DFT results

Task: estimate the EAM (force field) result for tetragonal Al₅CuTa₂ in P4/mmm.
Answer: stiffness matrix element C11 151.6 GPa, stiffness matrix element C12 166.6 GPa, stiffness matrix element C13 96.07 GPa, stiffness matrix element C33 123.8 GPa and stiffness matrix element C44 37.94 GPa

Q: What does PBEsol give for tetragonal Ir₂PtRh in P4/mmm (remark: doubtful: the cell is unstable against strain in DFT)?
A: The stiffness matrix element C11 is 299.6 GPa, the stiffness matrix element C12 is 395.8 GPa, the stiffness matrix element C13 is 208.8 GPa, the stiffness matrix element C33 is 660.4 GPa and the stiffness matrix element C44 is 196.7 GPa.

Q: What does SevenNet-0 (machine-learned potential) give for rhombohedral FeLa₂NaO₆ in R-3?
A: The stiffness matrix element C11 is 113.8 GPa, the stiffness matrix element C12 is 52.76 GPa, the stiffness matrix element C13 is 32.63 GPa, the stiffness matrix element C33 is 113.5 GPa and the stiffness matrix element C44 is 6.12 GPa.

Q: What does PET-OMAD-S (machine-learned potential) give for cubic Ga₂PdLi in Fm-3m?
A: The stiffness matrix element C11 is 93.11 GPa, the stiffness matrix element C12 is 92.98 GPa and the stiffness matrix element C44 is 63.86 GPa.

Task: estimate the PET-OMAD-S (machine-learned potential) result for K in Im-3m (at 4 GPa).
Answer: stiffness matrix element C11 13.50 GPa, stiffness matrix element C12 14.62 GPa and stiffness matrix element C44 3.31 GPa
In the lab, K (Im-3m) at ambient pressure shows a C11 of 4.16 GPa (6 K) and a C12 of 3.15 GPa (single crystal). In the lab, K (bcc, Im-3m) at ambient pressure shows a C44 of 1.9 GPa (298 K).

Task: estimate the PBEsol result for SrGe4 in I4/mmm.
Answer: stiffness matrix element C11 116.5 GPa, stiffness matrix element C12 32.51 GPa, stiffness matrix element C13 41.18 GPa, stiffness matrix element C33 56.83 GPa, stiffness matrix element C44 6.91 GPa and direction-averaged Drude plasma frequency 6.449 eV

Task: estimate the SevenNet-l3i5 (machine-learned potential) result for rhombohedral Zn₄Cd₃MgO₈ in R-3m.
Answer: stiffness matrix element C11 129.0 GPa, stiffness matrix element C12 203.4 GPa, stiffness matrix element C13 107.5 GPa, stiffness matrix element C33 232.5 GPa, stiffness matrix element C44 42.46 GPa and ω_max(Γ) of the simulation cell 476.3 cm-1

Task: estimate the PET-OMat-S (machine-learned potential) result for VMoSi in F-43m.
Answer: stiffness matrix element C11 118.2 GPa, stiffness matrix element C12 140.1 GPa and stiffness matrix element C44 2.02 GPa

Task: estimate the PET-OMAD-S+D3(BJ) (machine-learned potential) result for cubic Ag₂O.
Answer: stiffness matrix element C11 88.74 GPa, stiffness matrix element C12 98.06 GPa and stiffness matrix element C44 -5.64 GPa

Task: estimate the PET-OMat-S (machine-learned potential) result for NiAg2Al in F-43m.
Answer: stiffness matrix element C11 115.3 GPa, stiffness matrix element C12 118.8 GPa and stiffness matrix element C44 34.32 GPa

Q: What does PET-OMAD-S (machine-learned potential) give for ScGaAlN3 in P3m1 (on the lattice of ScInAlN3)?
A: The stiffness matrix element C11 is 318.2 GPa, the stiffness matrix element C12 is 85.60 GPa, the stiffness matrix element C13 is 14.14 GPa, the stiffness matrix element C33 is 363.7 GPa and the stiffness matrix element C44 is -191.4 GPa.

Task: estimate the EAM (force field) result for face-centered cubic Ta (remark: doubtful: the cell is unstable against strain in DFT).
Answer: stiffness matrix element C11 71.28 GPa, stiffness matrix element C12 148.3 GPa and stiffness matrix element C44 69.46 GPa

Q: What does MACE-MPA-0+D3(BJ) (machine-learned potential) give for trigonal ScLaTe₃ in P3m1 (remark: doubtful: it relaxed to a cell whose proportions differ from the given one's by over 8%)?
A: The stiffness matrix element C11 is 49.15 GPa, the stiffness matrix element C12 is 39.97 GPa, the stiffness matrix element C13 is 30.87 GPa, the stiffness matrix element C33 is 29.41 GPa and the stiffness matrix element C44 is 9.83 GPa.

Task: estimate the PBEsol result for CaC₂-I in I4/mmm.
Answer: stiffness matrix element C11 104.3 GPa, stiffness matrix element C12 31.93 GPa, stiffness matrix element C13 16.97 GPa, stiffness matrix element C33 249.9 GPa and stiffness matrix element C44 -2.11 GPa

Task: estimate the PBEsol result for RbAuTe in P63/mmc.
Answer: stiffness matrix element C11 82.09 GPa, stiffness matrix element C13 10.95 GPa, stiffness matrix element C33 30.72 GPa and stiffness matrix element C44 11.22 GPa

Q: What does LDA give for NbAu7 in Im-3m?
A: The stiffness matrix element C11 is 188.7 GPa, the stiffness matrix element C12 is 198.4 GPa and the stiffness matrix element C44 is 43.47 GPa.